First-principles data

1. Y₆P₂Te₃S (C2/m): HSE06 hybrid DFT calculated band gap in the presence of spin-orbit coupling 0.00 eV
2. Cs₂Lu₂Sb₂S (I4/mmm): r2SCAN+rVV10 EFG Vzz (S) -0.32 ×10²¹ V/m², asymmetry parameter η of the S EFG tensor 0.00, magnitude of e²qQ/h at the S site 0.534 MHz, max. NQR freq. (S) 0.267 MHz
3. MgFe2O4 (Imma): DFT (PBE) mean atomic volume 11 Å³/atom; vs observed: MgFe2O4 (P4122): volume = 9.98 Å³/atom (diffraction)
4. Ba3Ag2Ga2 (C2/m): r2SCAN meta-GGA hyperbolic window width 0.00 eV, mean imaginary part of the interband dielectric function from 800 to 2500 nm 21
5. BaHfSe3 (R-3c): HSE06 hybrid DFT mean atomic volume 28 Å³/atom
6. Tl₂SeBr₄Cl₂ (I4/mmm): r2SCAN+rVV10 hole effective mass in the ab plane 1.2 m_0, mh* along c 3.7 m_0
7. TaMo₂ (Fd3̄m): PET-MAD-S 1.6 (machine-learned potential) softest optical mode frequency at q = 0 (negative if unstable) 137.6 1/cm
8. AgCu2 (Cmcm), +4.5% shear strain between [100] and [010]: DFT (PBEsol) density of states within about 0.2 eV of the Fermi energy 0.306 states/eV per atom, energy difference ΔE with respect to the unstrained lattice 5.651 meV per atom, shearing stress (τ) 3.006 GPa